Q: What does SOGGA give for ordered InP0.75As0.25 [P3m1] (remark: doubtful: the gap is so narrow that the bands may be inverted)?
A: The effective mass of electrons is 0.03 m0.

Q: What does r2SCAN meta-GGA give for RuSbAs [Pmn21]?
A: The elastic stiffness C44 is 132 GPa, the elastic stiffness C55 is 119 GPa and the elastic stiffness C66 is 63.3 GPa.

Q: What does r²SCAN+rVV10 shifted to the HSE06 gap give for Cs3Nd2BiSe6 [C2/m]?
A: The refractive index n (λ → ∞) is 2.46, the optical permittivity ε_opt is 6.04, the index of refraction at 589 nm is 2.66, the static electronic birefringence is 0.134, the birefringence value (Δn) at λ = 589 nm is 0.197 and the Abbe number is 8.7.

Task: estimate the r2SCAN meta-GGA result for Pt3Zr [P63/mmc].
Answer: electronic DOS at the Fermi energy 0.18 per eV per atom

Q: What does r²SCAN+rVV10 give for AsCl3F6S [P212121]?
A: The mean atomic volume is 17.5 Å³ per atom.

Task: estimate the r2SCAN meta-GGA result for AmO9P3 [C2221].
Answer: computed smallest direct gap 0.78 eV and computed band gap with SOC 0.59 eV

Q: What does r2SCAN meta-GGA give for the (0001) facet of Ca3GeN3 [R-3]?
A: The surface energy is 1.01 J m-2.

As measured, AgY (Pm-3m) has a formation enthalpy of -53.6 kJ/mol.
Task: estimate the RPA@r²SCAN result for AgY [Cmcm].
Answer: formation enthalpy -0.30 eV atom⁻¹

Task: estimate the r2SCAN meta-GGA result for Ba3Ga3Zn [C2/m].
Answer: total magnetic moment per atom 0.00 μB per atom

Q: What does r²SCAN+rVV10 give for Li2ZnGeO4 (lithium zinc orthogermanate) [Pc]?
A: The formation enthalpy is -2.08 eV atom⁻¹.

Q: What does HSE06 hybrid DFT give for Cu2PbS4Si [P3121] (elements: metals)?
A: The lowest antisite pair formation energy is 1.36 eV.

Q: What does HSE06 hybrid DFT give for B2Hf4InP [P-6m2] (at the lattice parameters of Nb4InB2P)?
A: The computed energy band gap is 0.00 eV.

Q: What does r²SCAN + SOC give for electrons in the conduction band of AuGeTb [P63mc] (remark: The undoped crystal's own electrons and holes change the coefficient by 10 μV/K or more up to 10²¹ per cm³ at 300 K, up to 10²¹ at 600 K and up to 10²¹ at 900 K, and the second set's often at heavier doping and lower temperature too. Those values hang on the overlap, and on giving electrons and holes the same relaxation time. r2SCAN can close a real gap. In the DFT code and without spin-orbit coupling, HSE06 gives these bands no gap)?
A: The thermoelectric power at 900 K and a carrier density of 1e+18 cm⁻³ is -13 uV/K, the thermoelectric power at 900 K and a carrier density of 1e+19 cm⁻³ is -14 uV/K, the thermoelectric power at 900 K and a carrier density of 1e+20 cm⁻³ is -24 uV/K and the thermoelectric power at 900 K and a carrier density of 1e+21 cm⁻³ is -79 uV/K.

Q: What does rMS-RPBEl give for Ni2P2Sr [I4/mmm]?
A: The mean density of states in a window of roughly ±0.2 eV centred on EF is 0.603 states/eV per atom.

Task: estimate the DFT-LDA result for AlPd7 [I4/mmm] (remark: doubtful: it includes the strain energy of another functional's geometry).
Answer: formation enthalpy -0.33 eV atom⁻¹

Task: estimate the r2SCAN meta-GGA result for Ac2MgO6Sn [P21/c].
Answer: electron occupation of the 5p subshell per tin atom 0.8, barycentre of the filled part of the Sn 5p band referenced to the valence band edge Ev -3.44 eV, electron occupation of the 2p subshell per oxygen atom 5.0 and barycentre of the filled part of the O 2p band referenced to the valence band edge Ev -1.64 eV